Computed values

PET-MAD-S 1.6 (machine-learned potential) predicts that VHf2N3 (#164) has a formation energy per atom of -1.69 eV per atom. r²SCAN predicts that RhLiSiO4 (#91) has a formation energy per atom of -2.12 eV per atom. WC predicts that Ti3HfSi4 (#47) has a formation energy per atom of -0.57 eV per atom. HSE predicts that NaLi3S2O8 (#3) has a formation energy per atom of -1.92 eV per atom. r²SCAN predicts that Hf3ZrNb2N6 (P3m1) has a formation energy per atom of -1.72 eV per atom. GGA-PBEsol gives CsO3Br (#160) a formation energy per atom of -0.79 eV per atom. In the lab, it shows a formation enthalpy of -376 kJ/mol (298.15 K, National Bureau of Standards evaluation of thermochemical measurements). GGA-PBEsol gives TiScGe (#62) a formation energy per atom of -0.69 eV per atom. GGA-PBEsol gives PbInLi2 (#225) a formation energy per atom of -0.29 eV per atom. GGA-PBE predicts that WMoSi4 (#65) (remark: doubtful: it includes the strain energy of another functional's geometry) has a formation energy per atom of -0.43 eV per atom. MACE-MPA-0 (machine-learned potential) predicts that anti-CdI2-type Ti2O (P-3m1) has a formation energy per atom of -1.89 eV per atom. vdW-DF predicts that Cu3Al (#25) (remark: doubtful: it includes the strain energy of another functional's geometry) has a formation energy per atom of -0.12 eV per atom. When Cu3Al (phase not stated) is measured, the formation enthalpy is -16.8 kcal/mol (298 K). GGA-PBE gives Sn5Li2 (#127) a formation energy per atom of -0.19 eV per atom.